Crystal & Symmetry & Case & experiment & Theory & Remark & Result \\
\hline
Y$_3$Ni$_2$ & Cmmm & - & - & r²SCAN & - & closest Ni–Ni contact distance 2.57 Å; Y–Ni nearest-neighbor distance 2.82 Å \\
bilayer with ZrNI on top of GeBi$_2$Te$_4$ & - & - & - & r2SCAN+rVV10 & - & interfacial binding energy (E$_b$) 14.3 meV/Å²; interlayer distance 3.75 Å; interfacial dipole shift -0.0963 eV \\
LaSnOS2 & P4/nmm & - & - & r²SCAN & has imaginary modes; without LO-TO splitting & highest phonon wavenumber at q = 0 (without LO–TO splitting) 501 cm⁻¹ \\
In$_3$Se$_2$S & P3m1 & - & - & MS-PBEl & - & hole conductivity effective mass (directional harmonic mean) 0.311 m_e \\
Ca$_2$In$_3$Ge$_2$ & Cmmm & - & - & r²SCAN & - & magnitude of the Ge quadrupole coupling constant 57.4 MHz; highest ν$_{NQR}$(Ge) 9.45 MHz \\
MnP-type NiSi & - & - & volume 12.10 Å³/atom (diffraction) & optB88-vdW & - & cell volume per atom 12.3 Å^3/atom \\
MgCoCr$_4$O$_8$ & F$\bar{4}$3m & - & - & r2SCAN+U & - & bulk modulus B 192 GPa \\
Zr$_2$TiNbN & P4/mmm & - & - & r²SCAN & - & elastic constant C$_{11}$ 266 GPa; elastic constant C$_{12}$ 102 GPa; elastic constant C$_{13}$ 113 GPa; elastic constant C$_{33}$ 289 GPa; elastic constant C$_{44}$ 94.0 GPa; elastic constant C$_{66}$ 80.9 GPa \\
V$_{13}$Rh$_3$ & Pm$\bar{3}$m & - & - & r²SCAN & - & modulus of rigidity 83 GPa; elastic modulus 223 GPa \\
CoRu$_2$Al$_3$ & P4/mmm & - & - & r²SCAN & The state that began with all its spins parallel has lost its moments, and lies 16 meV per spin above this order in r2SCAN, which is far less than parallel spins do in the model. So its spins don't follow the model, and none of these values can be relied on & mean combined spin moment of each Co atom and the polarization it induces 0.54 Bohr magnetons \\
AgSnNb2S4 & P-3m1 & - & - & r²SCAN & - & Re(ε) at 633 nm 4.0; imaginary part of the dielectric constant at a wavelength of 633 nm 11 \\
ScHf2Fe9 & R-3m & +4.5% biaxial strain in the (0001) plane & - & GGA-PBEsol & - & a-axis lattice constant 5.008 Å; lattice constant c 22.62 Å; ρ$_{calc}$ 9.170 g/cm3; mean nearest-neighbour distance 2.491 Å; shortest Hf nearest-neighbour distance 2.813 Å; distance from hafnium to the furthest atom in its first coordination sphere 3.214 Å \\
Y$_2$Pd$_6$B & Fm$\bar{3}$m & - & - & r²SCAN & - & cell volume per atom 16.2 Å^3/atom \\
MoMnPd$_4$ & P4/mmm & - & - & r²SCAN & - & density of states at the Fermi level 0.43 per eV per atom \\
fluorite-type PrH$_2$ (111) grown on tetragonal PbTiO$_3$ (100) & - & - & - & r2SCAN+rVV10 & - & shortest nearest-neighbour distance across the interface 1.98 Å; interface dipole (ID) -0.535 eV \\
Na$_4$Pa$_3$NpN$_8$ & R$\bar{3}$m & - & - & r²SCAN & - & cohesion energy 5.48 eV/atom; ρ$_{calc}$ 7.64 g/cm3; spin-orbit-corrected formation energy per atom -1.373 eV/atom \\
Ca$_2$Pt$_3$Ga$_4$Si & P$\bar{4}$m2 & - & - & r²SCAN & - & Ca 3d contribution to N(E$_F$) in states per eV per Ca atom 0.32; Pt 5d contribution to N(E$_F$) in states per eV per Pt atom 0.25; Ga 4s contribution to N(E$_F$) in states per eV per Ga atom 0.059; Ga 4p contribution to N(E$_F$) in states per eV per Ga atom 0.38; Si 3p contribution to N(E$_F$) in states per eV per Si atom 0.22 \\
Sr$_2$AgZn$_4$Sn$_3$ & P$\bar{4}$m2 & Sn-119 Mossbauer data & - & r²SCAN & - & site-averaged isomer shift δ$_{IS}$ (CaSnO$_3$ or SnO$_2$ reference) 1.84 mm/s \\
Y$_5$SbTe$_4$ & I4/mmm & - & - & r2SCAN+rVV10 & - & formation energy -1.54 eV/atom \\
MgHfSb & Fmmm & - & - & HSE & - & average DOS within approximately ±0.4 eV of the Fermi level 0.378 states/eV per atom \\
ThAl2 & Fd-3m & - & - & r²SCAN & - & V$_{zz}$ at the Th nucleus 0.00 ×10²¹ V/m²; V$_{zz}$ at the Al nucleus 1.41 ×10²¹ V/m²; Al-site field-gradient asymmetry parameter 0.00; magnitude of the Al quadrupole coupling constant 4.99 MHz; highest ν$_{NQR}$(Al) 1.50 MHz \\
Ca$_2$Pt$_2$In$_3$Sn & Cm & - & - & r²SCAN & - & L* (CIELAB colour) 76; a* value 3; color parameter b* -3; metric chroma C*$_{ab}$ 4 \\
Sr$_2$ZnSnN & P2$_1$/m & - & - & r2SCAN+rVV10 & - & V$_{zz}$ at the N nucleus 2.06 ×10²¹ V/m²; N-site field-gradient asymmetry parameter 0.26; magnitude of the N quadrupole coupling constant 1.02 MHz; highest ν$_{NQR}$(N) 0.829 MHz \\
ScZrPt$_4$Ga$_2$ & P$\bar{6}$m2 & - & - & r²SCAN & - & Im ε$_{inter}$ at ħω = 0.5 eV 59; Im ε$_{inter}$ at ħω = 0.75 eV 35; Im ε$_{inter}$ at ħω = 1 eV 18; Im ε$_{inter}$ at ħω = 1.25 eV 14; Im ε$_{inter}$ at ħω = 1.5 eV 15; Im ε$_{inter}$ at ħω = 2 eV 13 \\
IrAs3 & Im-3 & (110) surface, ending in half a plane of As over 2 As, from the bulk band edges & - & HSE & - & VBM depth below vacuum 4.52 eV \\
TlErCr2O8 & P-3m1 & - & - & r²SCAN & - & V$_{zz}$ at the Tl nucleus -10.2 ×10²¹ V/m²; Tl-site field-gradient asymmetry parameter 0.00; V$_{zz}$ at the Cr nucleus -0.65 ×10²¹ V/m²; Cr-site field-gradient asymmetry parameter 0.00; magnitude of the Cr quadrupole coupling constant 2.35 MHz; highest ν$_{NQR}$(Cr) 1.18 MHz \\
Mg2OS & Pmmn & electrons & - & r2SCAN with spin–orbit coupling & - & peak τ-scaled power factor σS²/τ at 300 K under the constraint abs(S) ≥ 100 μV K⁻¹ 4.4 ×10¹⁰ W/(m K² s); peak τ-scaled power factor σS²/τ at 600 K under the constraint abs(S) ≥ 100 μV K⁻¹ 17 ×10¹⁰ W/(m K² s); peak τ-scaled power factor σS²/τ at 900 K under the constraint abs(S) ≥ 100 μV K⁻¹ 35 ×10¹⁰ W/(m K² s) \\
orthorhombic Sr$_2$SiO$_4$ & - & - & - & DD-RSH-CAM with spin-orbit coupling & - & computed band gap 8.16 eV \\
Ba$_2$AlTaS$_6$ & R$\bar{3}$m & - & - & r²SCAN & - & energy above the convex hull 88 meV per atom; cohesion energy 5.03 eV/atom; ρ$_{calc}$ 4.86 g/cm3; spin-orbit-corrected formation energy per atom -1.699 eV/atom \\
Tl$_3$YU$_2$Te$_6$ & C2/m & - & - & r2SCAN+rVV10 & - & Y–Te nearest-neighbor distance 3.10 Å; U–Te nearest-neighbor distance 3.16 Å; Tl–Te nearest-neighbor distance 3.43 Å \\
olivine-type CaYbInS$_4$ & - & at T = 600 K & - & r2SCAN+rVV10 & - & lattice contribution to the thermal conductivity 1.7 W/(m K); lattice thermal conductivity κ$_l$ in the absence of isotopic disorder 1.7 W/(m K); κ$_{ph}$ with boundary scattering for 100 nm grains 1.2 W/(m K); phonon thermal diffusivity 1.1 mm²/s; C$_V$ 1.60 MJ/(m³ K); mode-heat-capacity-weighted average anharmonic linewidth as a percentage of frequency 3.7 \\
HfSiS & P4/nmm & - & - & r²SCAN & - & Im ε$_{inter}$ at ħω = 3 eV 12; Im ε$_{inter}$ at ħω = 5 eV 13 \\